First-principles data

* TaAl₂ in I4/mmm, No. 139: DFT-LDA mean atomic volume 15.9 Å^3/atom
* O3-NaRhO₂, biaxially strained by -1.5% in the (0001) plane: revPBE mean atomic volume 11.3 Å^3/atom; vs experiment: unstrained NaRhO2 (R-3m): volume 10.75 Å³/atom (diffraction)
* EuNi₃Cu₂ in P6/mmm, No. 191: r2SCAN meta-GGA mean atomic volume 14.1 Å^3/atom
* NaSrBi in P6₃/mmc, No. 194: r2SCAN meta-GGA mean atomic volume 33.6 Å^3/atom
* Li₂Mg(CO₃)₂ in C2/m, No. 12: r²SCAN+rVV10 mean atomic volume 9.8 Å^3/atom
* Tl4U3O11 in C2/m, no spin: r2SCAN meta-GGA mean atomic volume 18.1 Å^3/atom
* GaAl₃N₄ in I4̄2m, No. 121, biaxially strained by -4.5% in the (100) plane: DFT (PBEsol) mean atomic volume 10.2 Å^3/atom
* beta-HfB₂O₅: PBE0 mean atomic volume 8.5 Å^3/atom
* Mn₃NiZnB₄ in Imm2, No. 44: r2SCAN meta-GGA mean atomic volume 9.1 Å^3/atom
* HgTe in F-43m, at 4 GPa: DFT (PBEsol) mean atomic volume 32.0 Å^3/atom; vs experiment: HgTe (F-43m) at ambient pressure: volume 33.70 Å³/atom (diffraction)
* CaB₂O₄(I): r2SCAN meta-GGA mean atomic volume 11.0 Å^3/atom; vs experiment: volume 10.98 Å³/atom (diffraction)
* W, biaxially strained by -2% in the (001) plane: DFT (PBEsol) mean atomic volume 15.3 Å^3/atom; vs experiment: unstrained W (Im-3m): volume 15.85 Å³/atom (298 K, diffraction)
* SrGaC₃ in P6/mmm, No. 191: r2SCAN meta-GGA mean atomic volume 15.2 Å^3/atom
* RbB₂F₇ in Cm, No. 8: r2SCAN meta-GGA mean atomic volume 16.0 Å^3/atom
* SrZrNi₄P₄ in C2/m, No. 12, at 9 GPa: SevenNet-l3i5 (machine-learned potential) mean atomic volume 13.4 Å^3/atom
* AgZn₂GaTe₄ in I4̄, No. 82: r²SCAN+rVV10 mean atomic volume 29.1 Å^3/atom